monoclinic Co1 Cu1 Pd6 in No. 12 by DFT (r2SCAN) -> ΔHf -0.02 eV per atom
hexagonal Ba1 O3 Pd1 in No. 186 by MS1 -> ΔHf -1.68 eV per atom
Pd5B2 in C2/c by DFT (r2SCAN) -> ΔHf -0.26 eV per atom [experimental value: formation enthalpy -179.3 kJ/mol (Mn5C2 type)]
monoclinic Hg3 S4 Tl2 in No. 15 by vdW-DF3-opt2 -> ΔHf -0.24 eV per atom
hexagonal Cu1 S7 Sm3 Sn1 in No. 173 by DFT (r2SCAN) -> ΔHf -1.69 eV per atom
tetragonal Al1 Na1 Si1 in No. 129 by MACE-MPA-0 (machine-learned potential) -> ΔHf -0.10 eV per atom
orthorhombic Ni1 Rh1 Sn4 Sr2 in No. 38 by DFT (r2SCAN) -> ΔHf -0.59 eV per atom
triclinic ordered ZnP0.5Sb0.75As0.75 in No. 1 by PET-OMAD-S (machine-learned potential) -> ΔHf 0.01 eV per atom
NaCl-type AmTe by r2SCAN+rVV10 -> ΔHf -1.71 eV per atom
hexagonal In1 Pt5 in No. 189 by r2SCAN-L -> ΔHf -0.22 eV per atom
triclinic B1 Ca15 O48 Sc1 Se15 in No. 1 by r2SCANh -> ΔHf -2.10 eV per atom
orthorhombic F8 Li2 Pd1 Rh1 in No. 65 by DFT (r2SCAN) -> ΔHf -2.17 eV per atom
monoclinic Re3 S6 Tl2 in No. 15 by DFT (r2SCAN) -> ΔHf -0.63 eV per atom
Ca2Zr3O8 in C2/m by mBEEF (remark: doubtful: it includes the strain energy of another functional's geometry) -> ΔHf -3.63 eV per atom
tetragonal Ca2 Cr1 O6 Ta1 in No. 87 by r2SCAN+U -> ΔHf -3.18 eV per atom
ScAu2 in I4/mmm by r2SCAN+rVV10 -> ΔHf -0.87 eV per atom [experimental value: formation enthalpy -250.2 kJ/mol (high-temperature direct synthesis calorimetry)]